{"compound": "Ruddlesden-Popper Ba2ZrO4", "space_group": "I4/mmm", "method": "DFT (PBE)", "lattice constant a [angstrom]": 4.225, "cell parameter along the c axis [angstrom]": 13.57, "experiment": "a = 4.205, c = 13.587 Å (diffraction)"}
{"compound": "rhombohedral NaInSe2", "space_group": "R-3m", "system": "(0001) biaxial strain, ε = -1.2%", "method": "DFT (PBEsol)", "lattice constant a [angstrom]": 3.921, "cell parameter along the c axis [angstrom]": 21.04, "mass density [g/cc]": 5.258, "mean nearest-neighbour distance [angstrom]": 2.807, "minimum distance from Na to its nearest neighbors [angstrom]": 2.989, "d_max from Na to its first coordination shell [angstrom]": 2.989, "experiment": "unstrained NaInSe2 (R-3m): a = 3.972, c = 20.89 Å (powder, X-ray diffraction)"}
{"compound": "tetragonal ZnGaAl", "space_group": "P4mm", "method": "DFT (PBEsol)", "lattice constant a [angstrom]": 2.788, "cell parameter along the c axis [angstrom]": 6.529, "mass density [g/cc]": 5.304, "mean nearest-neighbour distance [angstrom]": 2.672}
{"compound": "cubic NaSbF6", "space_group": "Fm-3m", "system": "P = 10 GPa", "method": "r2SCAN meta-GGA", "lattice constant a [angstrom]": 7.787, "mass density [g/cc]": 3.639, "mean nearest-neighbour distance [angstrom]": 1.884, "minimum distance from Sb to its nearest neighbors [angstrom]": 1.862, "d_max from Sb to its first coordination shell [angstrom]": 1.862, "experiment": "NaSbF6 (cubic, Fm-3m) at ambient pressure: a = 8.201 Å (single crystal)"}
{"compound": "cubic TiMoCo4", "space_group": "F-43m", "method": "DFT (PBEsol)", "lattice constant a [angstrom]": 6.550, "mass density [g/cc]": 8.973, "mean nearest-neighbour distance [angstrom]": 2.443, "minimum distance from Co to its nearest neighbors [angstrom]": 2.307, "d_max from Co to its first coordination shell [angstrom]": 2.324}
{"compound": "tetragonal TiNbC2", "space_group": "P4/mmm", "method": "DFT (PBEsol)", "lattice constant a [angstrom]": 3.102, "cell parameter along the c axis [angstrom]": 4.363, "mass density [g/cc]": 6.518, "mean nearest-neighbour distance [angstrom]": 2.182}
{"compound": "rhombohedral Sb", "system": "(0001) biaxial strain, ε = +1%", "method": "DFT (PBEsol)", "lattice constant a [angstrom]": 4.365, "cell parameter along the c axis [angstrom]": 10.96, "mass density [g/cc]": 6.706, "mean nearest-neighbour distance [angstrom]": 2.937, "minimum distance from Sb to its nearest neighbors [angstrom]": 2.937, "d_max from Sb to its first coordination shell [angstrom]": 3.311, "experiment": "unstrained Sb (R-3m): a = 4.31, c = 11.279 Å (powder, 298 K); unstrained Sb (alpha (grey), rhombohedral, R-3m): density = 6.68 g/cm³ (298 K)"}
{"compound": "HgP4", "space_group": "P21/c", "system": "Se substituting for P (next to 2 P), 1 in 24", "method": "r2SCAN meta-GGA", "lattice constant a [angstrom]": 5.534, "unit-cell parameter b [angstrom]": 5.249, "cell parameter along the c axis [angstrom]": 7.857, "volume change per atom [%]": 0.556}
{"compound": "trigonal Ti2CrN3", "space_group": "P-3m1", "system": "W dopant on a Ti site (W_Ti), 25% W-doped", "method": "DFT (PBE)", "lattice constant a [angstrom]": 2.992, "cell parameter along the c axis [angstrom]": 7.317, "average nearest-neighbor distance at the 6-coordinate dopant site [angstrom]": 2.175, "volume change per atom [%]": 1.394}
{"compound": "α-ZrSi", "space_group": "Pnma", "system": "Al substituting for Si, under -1.6% of biaxial strain in the (001) plane, 25% Al", "method": "DFT (PBEsol)", "lattice constant a [angstrom]": 6.837, "unit-cell parameter b [angstrom]": 3.715, "cell parameter along the c axis [angstrom]": 5.417, "average nearest-neighbor distance at the 9-coordinate dopant site [angstrom]": 2.719, "volume change per atom [%]": 1.885}
{"compound": "C", "space_group": "Fd-3m", "system": "at 15 GPa", "method": "DFT (PBEsol)", "lattice constant a [angstrom]": 3.517, "mass density [g/cc]": 3.669, "mean nearest-neighbour distance [angstrom]": 1.523, "minimum distance from C to its nearest neighbors [angstrom]": 1.523, "d_max from C to its first coordination shell [angstrom]": 1.523, "dilatation ΔV/V [%]": -3.101, "experiment": "C (diamond, Fd-3m) at ambient pressure: a = 3.567 Å (natural diamond), density = 3.52 g/cm³ (300 K)"}
{"compound": "Ni3Cu3Sn2", "space_group": "P-6m2", "method": "DFT (PBEsol)", "lattice constant a [angstrom]": 5.342, "cell parameter along the c axis [angstrom]": 4.221, "mass density [g/cc]": 9.617, "mean nearest-neighbour distance [angstrom]": 2.560}
{"compound": "AlB2-type CrB2", "method": "DFT (PBEsol)", "lattice constant a [angstrom]": 2.956, "cell parameter along the c axis [angstrom]": 2.932, "mass density [g/cc]": 5.511, "mean nearest-neighbour distance [angstrom]": 1.888, "minimum distance between any two atoms [angstrom]": 1.707, "experiment": "a = 2.973 Å (hexagonal), density = 5.15 g/cm³"}
{"compound": "rock-salt PbSe", "space_group": "Fm-3m", "system": "I substituting for Se, 25% I", "method": "DFT-LDA", "lattice constant a [angstrom]": 6.178, "average nearest-neighbor distance at the 6-coordinate dopant site [angstrom]": 3.151, "volume change per atom [%]": 6.767}
{"compound": "InSbSe2Te", "system": "2D sheet, 180°-twisted bilayer, Te-on-Se stacking", "method": "PBE+D3(BJ)", "lattice constant a [angstrom]": 4.053, "mean nearest-neighbour distance [angstrom]": 2.843, "vertical height h between the lowest and highest atoms [angstrom]": 17.10, "vertical separation of the two layer centers [angstrom]": 10.36}
{"compound": "half-Heusler MgPdSb", "method": "DFT (PBEsol)", "lattice constant a [angstrom]": 6.266, "mass density [g/cc]": 6.816, "mean nearest-neighbour distance [angstrom]": 2.713, "average bond length from Pd to its 8 closest atoms [angstrom]": 2.713, "experiment": "a = 6.283 Å (filled zincblende type)"}